Computed values

Task: estimate the r2SCAN result for monoclinic Co3RhSb4 in P2/m, #10.
Answer: largest spin magnetic moment in an atom-centered sphere 0.97 μ_B

Task: estimate the r2SCAN+U result for orthorhombic NaCo2InF8 in Cmmm, #65.
Answer: largest spin magnetic moment in an atom-centered sphere 2.64 μ_B

Task: estimate the r2SCAN result for monoclinic Li3Mg2US6 in C2/m, #12.
Answer: largest spin magnetic moment in an atom-centered sphere 1.19 μ_B

Task: estimate the r2SCAN+U result for hexagonal TlNiCl3 in P6_3/mmc, #194.
Answer: largest spin magnetic moment in an atom-centered sphere 1.66 μ_B and min E(other magnetic orders) − min E(altermagnetic orders) -1.0 meV per magnetic atom

Task: estimate the r2SCAN+U result for monoclinic RbCuAl(PO4)2 in P2_1/c, #14.
Answer: largest spin magnetic moment in an atom-centered sphere 0.74 μ_B and min E(other magnetic orders) − min E(altermagnetic orders) -1.3 meV per magnetic atom

Q: What does r2SCAN give for orthorhombic Tl2MnAs2S5 in Cmce, #64?
A: The largest spin magnetic moment in an atom-centered sphere is 4.33 μ_B and the min E(other magnetic orders) − min E(altermagnetic orders) is -0.2 meV per magnetic atom.

Task: estimate the r2SCAN+U result for monoclinic Mg2Mn3O8 in C2/m, #12.
Answer: largest spin magnetic moment in an atom-centered sphere 2.63 μ_B

Q: What does r2SCAN+U give for cubic Ba2CoTeO6 in Fm-3m, #225?
A: The largest spin magnetic moment in an atom-centered sphere is 2.63 μ_B.

Q: What does r2SCAN give for tetragonal TiMnRuGe in I-4m2, #119?
A: The largest spin magnetic moment in an atom-centered sphere is 3.33 μ_B.

Task: estimate the r2SCAN result for monoclinic Y3Fe2Si4 in C2/m, #12.
Answer: largest spin magnetic moment in an atom-centered sphere 2.09 μ_B

Task: estimate the r2SCAN+U result for triclinic Ca2Mn(BO3)2 in P-1, #2.
Answer: largest spin magnetic moment in an atom-centered sphere 4.23 μ_B

Q: What does r2SCAN give for tetragonal FeZnAl2 in P4/mmm, #123?
A: The largest spin magnetic moment in an atom-centered sphere is 1.31 μ_B.

Q: What does r2SCAN give for tetragonal MoMn3Ni12 in P4/mmm, #123?
A: The largest spin magnetic moment in an atom-centered sphere is 3.64 μ_B.

Task: estimate the r2SCAN result for tetragonal MgCrIr4Ga2 in P4/mmm, #123.
Answer: largest spin magnetic moment in an atom-centered sphere 2.51 μ_B

Task: estimate the r2SCAN+rVV10 result for monoclinic Yb(O2)F2 in C2/m, #12.
Answer: largest spin magnetic moment in an atom-centered sphere 0.78 μ_B

Q: What does r2SCAN give for orthorhombic CrThS3 in Pnma, #62?
A: The largest spin magnetic moment in an atom-centered sphere is 3.26 μ_B and the min E(other magnetic orders) − min E(altermagnetic orders) is -3.0 meV per magnetic atom.

Q: What does r2SCAN+rVV10 give for monoclinic Rb2CoPt2Se4 in C2/m, #12?
A: The largest spin magnetic moment in an atom-centered sphere is 1.11 μ_B.

Task: estimate the r2SCAN result for tetragonal ZrCoGa2 in I4mm, #107.
Answer: largest spin magnetic moment in an atom-centered sphere 0.46 μ_B, average spin splitting in the highest 1 eV of occupied states 0.017 eV, mean spin-splitting energy over the first 1 eV of the unoccupied bands 0.013 eV, maximal spin polarization P of the charge current 9 % and min E(other magnetic orders) − min E(altermagnetic orders) 0.1 meV per magnetic atom

Task: estimate the r2SCAN+U result for rhombohedral Li3Co4O8 in R-3m, #166.
Answer: largest spin magnetic moment in an atom-centered sphere 1.00 μ_B

Q: What does r2SCAN give for orthorhombic Mg2MnRhAs2 in Ibam, #72?
A: The largest spin magnetic moment in an atom-centered sphere is 3.62 μ_B.

Experiment gives UAu2Si2 (I4/mmm) an ordered moment of 0.9 μB (for U, give or take 0.1, in an up-up-down pattern of equal moments, at 2 K, by neutron diffraction and magnetisation, on a single crystal).
Q: What does r2SCAN give for tetragonal UAu2Si2 in P4/nmm, #129?
A: The largest spin magnetic moment in an atom-centered sphere is 2.62 μ_B.

Task: estimate the r2SCAN+U result for monoclinic Sr2Cu(PO4)2 in C2/m, #12.
Answer: largest spin magnetic moment in an atom-centered sphere 0.72 μ_B

Q: What does r2SCAN give for monoclinic La2CoRu in P2_1/m, #11?
A: The largest spin magnetic moment in an atom-centered sphere is 1.67 μ_B.

Q: What does r2SCAN give for tetragonal Ag(BF4)F in P4/n, #85?
A: The largest spin magnetic moment in an atom-centered sphere is 0.39 μ_B.

Q: What does r2SCAN give for GdO2 in C2/m?
A: The largest spin magnetic moment in an atom-centered sphere is 6.85 μ_B.

As measured, UIrAl (P-62m) has an ordered moment of 0.93 μB (for U, give or take 0.1, at a low temperature, by neutron diffraction, on a single crystal).
Task: estimate the r2SCAN result for hexagonal UIrAl in P-62m, #189.
Answer: largest spin magnetic moment in an atom-centered sphere 1.93 μ_B

Task: estimate the r2SCAN+rVV10 result for monoclinic Rb3Ce2ThTe6 in C2/m, #12.
Answer: largest spin magnetic moment in an atom-centered sphere 1.20 μ_B

Q: What does r2SCAN+U give for orthorhombic CoCrO4 (cobalt chromate) in Cmcm, #63?
A: The largest spin magnetic moment in an atom-centered sphere is 2.58 μ_B and the min E(other magnetic orders) − min E(altermagnetic orders) is -1.3 meV per magnetic atom.

Task: estimate the r2SCAN result for orthorhombic SrAg3F6 in Cmmm, #65.
Answer: largest spin magnetic moment in an atom-centered sphere 0.46 μ_B

Task: estimate the r2SCAN+U+rVV10 result for monoclinic Tl2Fe(SeO3)2 in C2/m, #12.
Answer: largest spin magnetic moment in an atom-centered sphere 3.52 μ_B

Task: estimate the r2SCAN result for Bi2PtIrO8 in P2/m.
Answer: largest spin magnetic moment in an atom-centered sphere 0.55 μ_B

Q: What does r2SCAN+U give for CaMn3O5 in P21/m?
A: The largest spin magnetic moment in an atom-centered sphere is 3.70 μ_B and the min E(other magnetic orders) − min E(altermagnetic orders) is -18 meV per magnetic atom.